- åkermanite-type Sr2CoSi2O7: r²SCAN+U maximum local moment m_max 2.51 μ_B, saturation magnetic polarisation J_s 0.00 T, energy of the lowest non-ferromagnetic order relative to the ferromagnetic state -3 meV per magnetic atom [measured: ordered moment 2.86 μB (single crystal, for Co, 2.3 K, single-crystal neutron diffraction), saturation moment per atom 0.2917 μB (single crystal, in a saturating field, 2 K, high-field magnetization up to 32 T)]